Calculated properties

* triclinic Mn2O24P6TiV3 (P1): r2SCAN+U bulk-to-shear modulus ratio 2.59, longitudinal sound velocity v_L 8.03 km/s, S-wave velocity V_S 4.06 km/s, mean acoustic wave velocity 4.55 km/s, characteristic Debye temperature Θ 587 K, lower limit of lattice thermal conductivity 1.7 W m⁻¹ K⁻¹
* orthorhombic FeLa4Sb2Se10 (Pbcm), on the r2SCAN+rVV10 structure: HSE calculated band-gap energy 1.74 eV
* tetragonal CCaSbY2 (P4/mmm): r²SCAN calculated band gap in the presence of spin-orbit coupling 0.00 eV
* triclinic intermetallic MnCoPd2Ni8 (P-1): r²SCAN maximum first-shell bond length around palladium 2.617 Å
* BaSc(AsO4)2 (C2/m): r²SCAN mean-field ordering temperature 210 K, Weiss temperature 210 K, total magnon bandwidth W_mag 407 meV
* orthorhombic GeMg2N4Si (Pmn21), Va_Mg center: r2SCAN with HSE06 band edges (-1/-2) charge transition level above the VBM 2.08 eV, (-1/-2) charge transition level below the CBM 1.88 eV
* rhombohedral scandium(I) chloride (ScCl) (R-3m), 2D slab, 3 layers: r2SCAN+D3(BJ) energy of cleavage 0.27 J/m2
* orthorhombic AsBe4Li4P3 (Imm2): HSE12 softest optical mode frequency at q = 0 (negative if unstable) 101.4 cm-1
* tetragonal MgRh2PdB (magnesium rhodium palladium boride) (P4/mmm): r²SCAN saturation magnetic polarisation J_s 0.11 T, spin polarization at E_F -45 %
* orthorhombic SrInAs (strontium indium arsenide) (Pnma): r2SCAN+SOC (remark: The undoped crystal's own electrons and holes change the coefficient by 10 μV/K or more up to 10²⁰ per cm³ at 300 K, up to 10²⁰ at 600 K and up to 10²⁰ at 900 K, and the second set's often at heavier doping and lower temperature too. Those values, of which some even have their sign reversed, hang on the overlap, and on giving electrons and holes the same relaxation time. r2SCAN can close a real gap. HSE06 gives these bands no gap) c-axis Seebeck coefficient α_c (undoped, T = 300 K) -57 μV K⁻¹, c-axis Seebeck coefficient α_c (undoped, T = 600 K) -82 μV K⁻¹, c-axis Seebeck coefficient α_c (undoped, T = 900 K) -92 μV K⁻¹
* orthorhombic Li2CdSnS4 (lithium cadmium tin sulfide) (Pmn21): Slack's formula on r2SCAN+rVV10's elastic constants κ_lat at room temperature from Slack's equation 0.9 W m⁻¹ K⁻¹
* inverse perovskite GeOSr3 (Pnma): G₀W₀@r2SCAN calculated E_g^dir (G0W0, no excitonic effects) 0.99 eV
* monoclinic germanium ditelluride (GeTe2) (C2/c): r2SCAN+rVV10 small-sphere absorption in water over the 400–700 nm range 10 μm²/μm³, small-sphere absorption in water over the 700–1350 nm range 3.2 μm²/μm³
* cubic ordered Mg0.125Zn0.875Se (F-43m): r²SCAN elastic tensor component C11 85.6 GPa, elastic tensor component C12 51.4 GPa, elastic tensor component C44 38.2 GPa
* YbCuSi (P63/mmc): r²SCAN d(log moment)/d(log volume) -1.96, bulk modulus (K) 71.3 GPa
* tetragonal intermetallic Zr4RhZn (P4/mmm): r²SCAN small-sphere absorption in water over the 400–700 nm range 13 μm²/μm³, small-sphere absorption in water over the 700–1350 nm range 4.7 μm²/μm³
* hexagonal AlBiC2Ti4 (P-6m2): r²SCAN wavelength of the dip in reflectivity 480 nm, R at the reflectance dip 40 %
* monoclinic calcium metaphosphate (CaP2O6) (Cc): r²SCAN effective mass of holes in a direction inclined at 3° to [10−1] 36 mₑ, hole effective mass along the b axis 50 mₑ
* AlB2-type MgB2 (P6/mmm): PBEsol, Reuss's bound at 300 K, on the crystal relaxed again in that bulk elastic modulus 140 GPa [lab value: bulk modulus = 155 GPa (hexagonal MgB2 (AlB2 type), powder, 300 K, synchrotron x-ray diffraction in diamond anvil cell)]
* trigonal intermetallic Au7Ag2 (P-31m), Va_Au^{0} center (next to 2 Ag and 10 Au), 27-atom cell, Au-rich: GGA-PBEsol formation energy E_f 0.74 eV
* monoclinic iron(II) chloride (FeCl2) (C2/m): r2SCAN+U+rVV10 bulk elastic modulus 26 GPa [lab value: FeCl2 (R-3m): bulk modulus = 35.3 GPa]
* orthorhombic cadmium orthosilicate (Cd2SiO4) (Fddd): BEEF-vdW heat of formation -1.86 eV per atom
* rhombohedral Cl2SeSr2 (R-3m): r2SCAN+rVV10 shifted to the HSE06 gap threshold energy for direct absorption of 1 per micrometer 4.74 eV, calculated onset–gap separation (E_onset − E_gap) 0.30 eV, threshold energy for direct absorption of 10 per micrometer 4.81 eV, direct absorption coefficient at 589 nm 0.00 per μm, ideal solar cell efficiency for a 0.5 μm thick absorber with direct absorption only 0.0 %
* triclinic BaBi2F12 (barium bismuth fluoride) (P-1): rVV10 effective mass of electrons 0.86 mₑ